With r2SCAN, of the electrons alone, at long wavelengths, we obtain for BeGa2Te4 (space group I-4) a birefringence magnitude of 0.014 and a refractive index (RI) of 2.996. Calculations on LiAgMnTe2 (space group P-42m) with DFT (r2SCAN) yield a density ρ of 5.25 g/cm³ and a cohesive energy E$_c$ of 2.97 eV/atom. With DFT (r2SCAN), we obtain for MnCoGa$_2$ (space group I4/mmm, #139) a max. atomic moment of 3.53 μ_B, a magnetization of 0.00 T, a Fermi-level spin polarization magnitude of 0.0 % and an energetic preference for ferromagnetism over the lowest-lying alternative ordering of -36 meV per magnetic atom. Measurements on MnCoGa2 (Fm-3m) find a saturation moment per atom of 0.335 μB (5 K, magnetometry). Calculations on CrVBr$_4$ (space group C2/c, #15) with r2SCAN+U+rVV10 yield a density ρ of 4.49 g/cm³ and a signed distance to the hull of all other phases (positive above) of 6 meV atom⁻¹. Calculations on ZnPt(CN)$_4$ (zinc tetracyanoplatinate) (space group Immm, #71) (no spin) with DFT (r2SCAN) yield a density ρ of 3.79 g/cm³ and a cohesive energy E$_c$ of 5.54 eV/atom. Calculations on Lu(OH)$_3$ (lutetium hydroxide) (space group P6$_3$22, #182) with r2SCAN+D4 yield a magnetic moment of 0.00 μB per atom. With r2SCAN+rVV10, we obtain for KNaBi2 (space group P4/mmm) a cell volume per atom of 30.3 Å³ per atom. With DFT-LDA, we obtain for zinc-blende ZnS (space group F-43m) (+1.5% uniaxial strain along [001]) a hole effective mass m$_h$* harmonically averaged over directions of 0.367 m0, a ΔE vs. the undeformed cell of 0.733 meV atom⁻¹ and a uniaxial stress (+ tensile, − compressive) of 0.986 GPa. Measurements on unstrained ZnS (zincblende, F-43m) find a hole mass of 0.59 m_e (300 K). With anisotropic Eliashberg theory in PBEsol, we obtain for Cu3AlS4 (space group P-43m) a superconducting transition temperature from anisotropic Eliashberg theory of 0.0 K. With DFT (r2SCAN), we obtain for TiSiC2 (space group R3m) (+2% biaxial strain in the (0001) plane) a computed energy gap of 1.59 eV. Calculations on LiIr2Ge (space group Fm-3m) with DFT (PBEsol) yield an intrinsic (phonon-limited) resistivity along the easy transport direction at 300 K of 2.91 μΩ·cm, a ratio of the resistivity along the least conductive direction to that along the most conductive of 1.00, a phonon-limited electrical resistivity at 77 K from the Ziman formula of 0.48 μΩ·cm, a temperature coefficient of the phonon-limited resistivity at 300 K of 0.367 % per K, a τ$_{Drude}$(300 K) of 32.1 fs and a DFT-PBEsol intraband plasma frequency of 7.24 eV. Calculations on ZnSe (zinc selenide) (+2% biaxial strain in the (001) plane) with GW (G₀W₀@PBE) yield a computed energy gap of 2.20 eV. When unstrained ZnSe (zincblende, F-43m) is measured, the band gap is 2.7 eV (298 K). Calculations on Na3P7 (space group R3c) with r2SCAN+rVV10 yield a cell volume per atom of 23.1 Å³ per atom. With r2SCAN+U, we obtain for MnO$_2$ (manganese dioxide) (space group Pa-3, #205) a density ρ of 5.61 g/cm³. Experimentally, MnO2 (polianite, P42/mnm) has a density of 4.9 g/cm³. With DFT (r2SCAN), we obtain for LuCo$_4$As$_2$ (space group P4$_2$/mnm, #136) a density ρ of 9.66 g/cm³, a signed distance to the hull of all other phases (positive above) of 100 meV atom⁻¹, a cohesive energy E$_c$ of 4.58 eV/atom and a total density of states (TDOS) at E$_F$ of 0.60 per eV per atom. Calculations on SrBi$_3$ (space group I4/mmm, #139) (wavelength: 555, thickness: 10) with DFT (r2SCAN) yield a CIELAB yellow-blue coordinate b* of -1, a chroma √(a*² + b*²) of 1, a planar-surface α$_s$ of 27 %, a visible light transmittance of a film 10 nm thick of 22 %, a hyperbolic bandwidth of 0.00 eV and a reflectance contrast between polarisations at 555 nm of 11 points. Calculations on Ba$_2$PdWO$_6$ (space group Fm-3m, #225) (on the lattice of Ba2NiWO6) with DFT (PBEsol) yield a bulk elastic modulus of 204 GPa. Calculations on Cu3Au-type AuAg$_3$ with MACE-MPA-0 (machine-learned potential) yield a lowest optical-branch frequency at the BZ center (negative for an imaginary mode) of 87.21 cm-1. Calculations on AcMn$_2$Al$_2$ (space group I4/mmm, #139) with DFT (r2SCAN) yield a max. atomic moment of 3.98 μ_B, a magnetization of 0.00 T, a Fermi-level spin polarization magnitude of 0.0 % and an energetic preference for ferromagnetism over the lowest-lying alternative ordering of -137 meV per magnetic atom. Calculations on a 2D sheet of BiSbSeTe$_2$ (two layers, parallel, Te over Se) with PBE+D3(BJ) yield a bilayer binding energy of 0.434 J/m^2. Calculations on RuPo$_2$ (space group Pbcn, #60) with r2SCAN+rVV10 yield a computed energy gap of 0.23 eV. Calculations on NaAsTe$_2$ (space group Pc, #7) with r2SCAN+rVV10 yield a magnetic moment of 0.00 μB per atom. Calculations on ε-iron oxyhydroxide with DFT (PBE) yield a density ρ of 4.37 g/cm³, a signed distance to the hull of all other phases (positive above) of 42 meV atom⁻¹ and a cohesive energy E$_c$ of 4.51 eV/atom. Experimentally, FeO(OH) (goethite, Pnma) has a density of 4.3 g/cm³ (specific gravity). With PET-MAD-S 1.6 (machine-learned potential), we obtain for dolomite (CaMgC$_2$O$_6$) (at 6 GPa) a cell volume per atom of 10.1 Å³ per atom. When CaMgC2O6 (R-3) at ambient pressure is measured, the volume is 10.67 Å³/atom (297 K, diffraction). Calculations on rock-salt tantalum carbide (space group Fm-3m, #225) (at 4 GPa) with DFT-LDA yield a computed energy gap of 0.00 eV. Calculations on the (001) surface of NaAlSi (space group P4/nmm) with r2SCAN+rVV10 yield an E$_{vac}$ − E$_F$ of 2.18 eV. With r2SCAN+rVV10, we obtain for KGeBr$_3$ (potassium germanium bromide) (space group Cc, #9) an enthalpy of formation of -1.15 eV/atom. Calculations on Pb$_3$Zn$_{17}$S$_{17}$ (space group P3m1, #156) (wavelength: 555, thickness: 200) with r2SCAN, from the optical spectrum yield a ħω_p (Drude) of 2.14 eV. With DFT (PBE), we obtain for RbEuGdF$_6$ (space group P-6, #174) a density ρ of 6.07 g/cm³, a signed distance to the hull of all other phases (positive above) of 11 meV atom⁻¹ and a cohesive energy E$_c$ of 5.15 eV/atom. With VASP (PBE+U), we obtain for the Ca point defect in the Al$_9$Ga$_{27}$N$_{36}$ host an energy level above the valence-band maximum (VBM) of 0.8627 eV, an E$_b$ (hole capture) of 0.0798 eV, a log₁₀ of the hole capture coefficient C$_p$ of -6.21 cm³/s and a radiative electron capture coefficient of 0.175 10⁻¹³ cm³/s. With DFT (r2SCAN), we obtain for CmHf2Ta2C5 (space group C2/m) a max. atomic moment of 6.13 μ_B, a magnetization of 0.00 T, a Fermi-level spin polarization magnitude of 0.0 % and an energetic preference for ferromagnetism over the lowest-lying alternative ordering of -18 meV per magnetic atom. Calculations on a sheet of HfZrS4 (space group P2/m) (1 layer) with PET-OMAD-S+D3(BJ) (machine-learned potential) yield an energy of cleavage of 0.67 J/m^2.